AlPt4Sc2Si3 [P-4m2] | r2SCAN | enthalpy of formation -1.07 eV/atom
Ti3Ag [P63/mmc] | SevenNet-l3i5 (machine-learned potential) (remark: doubtful: it relaxed to a cell whose proportions differ from the given one's by over 8%) | enthalpy of formation -0.02 eV/atom
NiO [Fm-3m] | r2SCAN+U | enthalpy of formation -1.23 eV/atom [experiment: formation enthalpy -58.4 kcal/mol, or -1.27 eV/atom (NaCl type, 298 K)]
LiNO3 [R-3c] | r2SCAN | enthalpy of formation -1.03 eV/atom [experiment: formation enthalpy -482.9 kJ/mol (298.15 K, National Bureau of Standards evaluation of thermochemical measurements)]
BSc3 [P-6m2] | r2SCAN | enthalpy of formation -0.32 eV/atom
Fe5AsN4 [P1] | r2SCAN+rVV10 | enthalpy of formation -0.13 eV/atom
Zn2InAs2 [P-3m1] | r2SCAN | enthalpy of formation -0.18 eV/atom
Ge2Ni3Ta [P63/mmc] | OFR2 (remark: doubtful: it includes the strain energy of another functional's geometry) | enthalpy of formation -0.31 eV/atom
Au6Zn5Zr [Cmmm] | r2SCAN | enthalpy of formation -0.28 eV/atom
Br2Cl2PtTl2 [Pmm2] | r2SCAN+rVV10 | enthalpy of formation -0.82 eV/atom
CoCu4Ta [F-43m] | r2SCAN | enthalpy of formation 0.12 eV/atom
CoFe2Ga4Ir4Ni3Zr2 [Fmm2] | r2SCAN (remark: doubtful: it includes the strain energy of another functional's geometry) | enthalpy of formation -0.48 eV/atom
INRaSr [R-3m] | r2SCAN+rVV10 | enthalpy of formation -1.23 eV/atom
CaAlGe [P63/mmc] | r2SCAN | enthalpy of formation -0.55 eV/atom
orthorhombic Ni2Si | optB88-vdW | enthalpy of formation -0.47 eV/atom [experiment: formation enthalpy -141 kJ/mol (thermochemical value of Oelsen and Samson-Himmelstjerna)]
Ge3Sn [P3m1] | PBEsol | enthalpy of formation 0.09 eV/atom
Au2GaSnSr [P4/nmm] | r2SCAN | enthalpy of formation -0.61 eV/atom
As2Be5Se3Zn [Imm2] | r2SCAN+rVV10 | enthalpy of formation -0.57 eV/atom
LaNO2Si [C2/c] | r2SCAN | enthalpy of formation -2.88 eV/atom
C14H10F3NO [P-1] | r2SCAN+rVV10 | enthalpy of formation -0.34 eV/atom
La4Pt3 [R-3c] | r2SCAN | enthalpy of formation -1.13 eV/atom
NaO4Pu [P21/c] | r2SCAN | enthalpy of formation -2.34 eV/atom
NSc2Zn [Cmcm] | r2SCAN | enthalpy of formation -1.26 eV/atom
CdCl6FeK2 [P-1] | r2SCAN+U+rVV10 | enthalpy of formation -1.68 eV/atom
Ba2GaSn3 [Cm] | r2SCAN | enthalpy of formation -0.67 eV/atom
C16H26Co2O4P2 [P-1] | r2SCAN+rVV10 | enthalpy of formation -0.24 eV/atom
MgNNi2Rh [P4/mmm] | r2SCAN | enthalpy of formation -0.20 eV/atom
BaCuS3Y [Cmcm] | r2SCAN+rVV10 | enthalpy of formation -2.02 eV/atom
Cs2CuGeTe4Tl [P212121] | r2SCAN | enthalpy of formation -0.60 eV/atom
HfS6SnTa [Cm] | r2SCAN+SOC (remark: doubtful: it includes the strain energy of another functional's geometry) | enthalpy of formation -1.13 eV/atom
Ca4Ge2LaLuN2 [P4/mmm], 2/2 superlattice | HSE06 (remark: doubtful: it includes the strain energy of another functional's geometry) | enthalpy of formation -0.98 eV/atom
AuPd5Pt6 [Immm] | r2SCAN | enthalpy of formation -0.01 eV/atom